HSE06 gives trigonal GaFeCu2O4 (P-3m1) a calculated minimum direct band gap of 1.92 eV. In the lab, CuGa0.5Fe0.5O2 (alloy, delafossite, R-3m) shows an optical gap of 3.4 eV (film, direct). r2SCAN+rVV10 gives amorphous Ge–As–Te (29 at.% Ge, 41 at.% As and 30 at.% Te) (remark: a learned potential made the glass) a c_v (harmonic, 100 K) of 0.199 J g⁻¹ K⁻¹, a c_v (harmonic, 150 K) of 0.235 J g⁻¹ K⁻¹, a c_v (harmonic, 200 K) of 0.251 J g⁻¹ K⁻¹, a c_v (harmonic, 250 K) of 0.260 J g⁻¹ K⁻¹, a c_v (harmonic, 300 K) of 0.265 J g⁻¹ K⁻¹ and a c_v (harmonic, 400 K) of 0.270 J g⁻¹ K⁻¹. r2SCAN+rVV10 with HSE06 band edges predicts that rock-salt NiO(100) grown on L-Mg2NF(001) has a valence band offset ΔE_v (positive if lower in Mg2NF) of -0.456 eV and a conduction band offset ΔE_c (positive if lower in Mg2NF) of 0.500 eV. r2SCAN with HSE06 band edges gives interstitial H in AgBiSCl2 (Cmcm) a (+/0) level relative to the valence band maximum of 1.45 eV and a (+/0) level's depth below the conduction band minimum of 0.52 eV. HSE06 with spin–orbit coupling predicts that conduction-band electrons in orthorhombic AgK2As (Cmcm) has a (PF/τ)_max (300 K) of 5.1 ×10¹⁰ W/(m K² s), a (PF/τ)_max (600 K) of 18 ×10¹⁰ W/(m K² s) and a (PF/τ)_max (900 K) of 36 ×10¹⁰ W/(m K² s). PBEsol gives cubic thallium niobate (TlNbO3) (Fd-3m) a calculated minimum direct band gap of 1.16 eV. r2SCAN with HSE06 band edges predicts that La on Hg's site in Cu2HgSnSe3S (Cm) (in the growth that favours it most) has a defect formation energy ΔH_D,q (q = +1, E_F = E_V) of 1.08 eV and a defect formation energy ΔH_D,q (q = 0, E_F = E_V) of 1.48 eV. r2SCAN+rVV10 gives cubic TiN(100)/c-BN(110) a shortest interfacial contact distance of 2.63 Å and an interfacial dipole of -1.03 eV. r2SCAN with HSE06 band edges predicts that boron replacing silicon in monoclinic Al4SiO8 (C2/m) has a (0/-) level relative to the valence band maximum of 2.21 eV and a (0/-) level's depth below the conduction band minimum of 4.42 eV. r2SCAN predicts that tetragonal Al2Ru3Hf (P4/mmm) has an interband imaginary permittivity ε″ at 0.5 eV of 29, an interband imaginary permittivity ε″ at 0.75 eV of 16, an interband imaginary permittivity ε″ at 1 eV of 11, an interband imaginary permittivity ε″ at 1.25 eV of 7.2, an interband imaginary permittivity ε″ at 1.5 eV of 6.3 and an interband imaginary permittivity ε″ at 2 eV of 11. PBEsol predicts that trigonal BiMgCsBr6 (P312) has a formation enthalpy of -1.40 eV atom⁻¹. r2SCAN predicts that hexagonal ordered La5Sn1.5Ge1.5 (P-62m) has a local magnetic moment on Ge of -0.07 μ_B. HSE06 with spin–orbit coupling predicts that conduction-band electrons in hexagonal potassium hexafluorotitanate (K2TiF6) (P63mc) (remark: The electrons are so heavy that they may hop rather than move in bands, which the calculation assumes) has a 900 K Seebeck coefficient when doped to 1e+18 carriers per cubic centimeter of -924 μV/K, a 900 K Seebeck coefficient when doped to 1e+19 carriers per cubic centimeter of -725 μV/K, a 900 K Seebeck coefficient when doped to 1e+20 carriers per cubic centimeter of -527 μV/K and a 900 K Seebeck coefficient when doped to 1e+21 carriers per cubic centimeter of -327 μV/K. r2SCAN+U+rVV10 predicts that cubic Mo2MgO4 (Fd-3m) has a modulus of rigidity of 41 GPa and a Young's modulus of 113 GPa. r2SCAN+rVV10 predicts that silicon replacing germanium (5-fold site) in tetragonal RuLaGe3 (I4mm) (site fraction 1/15) has an energy of substitution of -0.03 eV. r2SCAN predicts that monoclinic Tl3Fr2F5 (C2/m) has a hole effective mass at 15° from the a* axis of 1.6 mₑ, a hole mass along the b-axis of 1.7 mₑ and a valence-band hole effective mass at an angle of 15° to c of 12 mₑ. r2SCAN predicts that tetragonal Pt9Zr2Y (P4/mmm) has a d_NN(Zr–Pt) of 2.80 Å, a distance between nearest platinum atoms of 2.83 Å and a d_NN(Y–Pt) of 2.86 Å. r2SCAN with spin–orbit coupling predicts that mobile holes (h⁺) in tetragonal BiAgF4 (P4/mmm) (remark: The holes are so heavy that they may hop rather than move in bands, which the calculation assumes) has a (PF/τ)_max (300 K) of 7.8 ×10¹⁰ W/(m K² s), a (PF/τ)_max (600 K) of 8.4 ×10¹⁰ W/(m K² s) and a (PF/τ)_max (900 K) of 7.8 ×10¹⁰ W/(m K² s). optPBE-vdW predicts that MnAu2Ag6 (P-1) has a net magnetization of 0.46 μB per atom. LDA predicts that monoclinic ordered In0.5Ga0.5Al2N2P (Cm) (remark: doubtful: it includes the strain energy of another functional's geometry) has a formation enthalpy of -0.71 eV atom⁻¹. AMSET in r2SCAN with spin-orbit coupling gives cubic calcium gallate (CaGa2O4) (Fd-3m) (temperature: 300, carriers: electrons, doping: 19) an AMSET-calculated electron mobility μ_e at 300 K of 198 cm2/V·s, an AMSET thermopower at n = 10¹⁹ cm⁻³ and T = 300 K of -131 μV/K and an n-type PF_max at 300 K calculated with AMSET of 3.7 μW/(cm K²). r2SCAN+rVV10 with HSE06 band edges gives Pnma MoO3(100) on Cmce P(010) a valence band offset ΔE_v (positive if lower in P) of -3.15 eV and a conduction band offset ΔE_c (positive if lower in P) of -0.34 eV. r2SCAN predicts that orthorhombic Rh6Ca3Si5 (Pmmn) has a N(E_F) of 0.32 per eV per atom. r2SCAN+rVV10 gives monoclinic NpSc2K2Se6 (C2/m) a convex hull distance ΔE_hull of 8 meV atom⁻¹, a cohesive energy E_c of 4.67 eV atom⁻¹, a D_calc of 4.60 g/cm³ and a ΔH_f (incl. SOC) of -1.812 eV atom⁻¹. the study of a defect (r2SCAN, along one configuration coordinate) predicts that copper replacing aluminum in tetragonal Al2CS (I-42d) has a FWHM of the defect emission band at 300 K of 0.31 eV and a Huang–Rhys parameter S of the defect center of 4.8. r2SCAN+rVV10 predicts that orthorhombic ScCuSrTeSe2 (Cmcm) has an electron effective mass of 0.83 mₑ. r2SCAN gives monoclinic Pt2Rh8Cr (C2/m) a local magnetic moment on Cr of 2.51 μ_B and a local magnetic moment on Pt of -0.13 μ_B. r2SCAN+D3(BJ) predicts that tetragonal V2Se (P4/nmm) has an electronic density of states near the Fermi level (within about 0.4 eV) of 0.748 states/eV per atom. r2SCAN predicts that tetragonal Mn2CrBa2P2O2 (I-4m2) has a largest local moment of 3.78 μ_B, a μ_0M of 0.37 T, an abs((N_↑ − N_↓)/(N_↑ + N_↓)) at E_F of 61 % and an energetic preference for ferromagnetism over the lowest-lying alternative ordering of -323 meV per magnetic atom. r2SCAN predicts that monoclinic aluminum niobate has a κ_ph,a (300 K, r2SCAN BTE) of 14.73 W/m·K, a κ_ph(300 K) parallel to b from the Peierls–Boltzmann equation at the r²SCAN level of 21.16 W/m·K, a phonon thermal conductivity along the c axis at 300 K from r2SCAN Boltzmann transport calculations of 15.19 W/m·K, a thermal-conductivity-weighted median phonon mean free path at 300 K from r2SCAN BTE calculations of 76.0 nm, an isotopically pure average lattice thermal conductivity at 300 K (r2SCAN, BTE) of 17.07 W/m·K and a four-phonon scattering fraction for heat-carrying modes at 300 K from the Boltzmann transport equation with r2SCAN of 3.4 %. Experiment gives it a thermal conductivity of 2 W/(m K) (polycrystal, 90.6% dense, 298 K, laser flash with DSC heat capacity). r2SCAN gives tetragonal lanthanum oxyfluoride an O NQCC (absolute value) of 0.091 MHz, a highest zero-field quadrupole resonance frequency of the O nuclei of 0.027 MHz, a fluorine electric field gradient (V_zz) of -0.033 ×10²¹ V/m² and an EFG asymmetry parameter η at the F site of 0.00. r2SCAN gives tetragonal NiWSrP2 (I-4m2) a V/N of 18.6 Å^3/atom.